Computed values

With HSE, we obtain for alluaudite Fe3NaO12P3 a computed band gap of 1.23 eV.

Calculations on Al2AuCo2FeTi2 in P-4m2, No. 115 (under biaxial strain of -0.75% in the (001) plane) with r²SCAN yield a computed band gap of 0.00 eV.

In the lab, unstrained LuVO4 (I41/amd) shows a band gap of 3.76 eV (optical absorption). With r²SCAN, we obtain for scheelite-type lutetium orthovanadate (+2.4% axial strain in the [100] direction) a computed band gap of 2.83 eV.

Calculations on C11H17Br2InN4OS in P-1 with HSE yield a computed band gap of 2.68 eV.

With HSE, we obtain for BONH2 in P1 a computed band gap of 5.40 eV.

With HSE, we obtain for AsCs2Ga2OP in Cm, No. 8 a computed band gap of 1.85 eV.

Calculations on titanium vanadium aluminum nitride (Ti3VAl2N2) in P3m1, No. 156 with OFR2 yield a computed band gap of 0.00 eV.

With HSE, we obtain for sodium neptunium chloride (NaNpCl6) in C2/m, No. 12 a computed band gap of 2.38 eV.

When bulk GaP0.5As0.5 (alloy, F-43m) is measured, the band gap is 2.05 eV. With GGA-PBEsol, we obtain for the (010) facet of AsGa2P in P21/m, No. 11 (9.8 Å thin film) a computed band gap of 0.71 eV.

In the lab, unstrained LaIrAs (I41md) shows a band gap of 0 eV (a metal, no gap). With HSE, we obtain for lanthanum iridium arsenide (LaIrAs) in I41md, No. 109 (under biaxial strain of -2% in the (100) plane) a computed band gap of 0.00 eV.

Calculations on promethium chromium tungsten oxide (PmCrWO6) in P-31c, No. 163 with r²SCAN+U (remark: 4f levels left out) yield a computed band gap of 2.59 eV.

In the lab, AgGaSe2 (I-42d) shows a band gap of 1.8 eV (chalcopyrite, 298 K, direct). Calculations on chalcopyrite silver gallium selenide with GGA-PBEsol yield a computed band gap of 0.23 eV.

Calculations on C14H18Fe in P-1, No. 2 with HSE yield a computed band gap of 2.50 eV.

With HISS, we obtain for Br2ClI3Rb2Zr in Cm, No. 8 a computed band gap of 3.34 eV.

Calculations on C15H13FN2O in C2, No. 5 with HSE yield a computed band gap of 3.91 eV.

With HISS, we obtain for the (010) facet of Ti-Ir compound Ti4Ir3 in P-1, No. 2 (11.5 Å thin film) a computed band gap of 0.00 eV.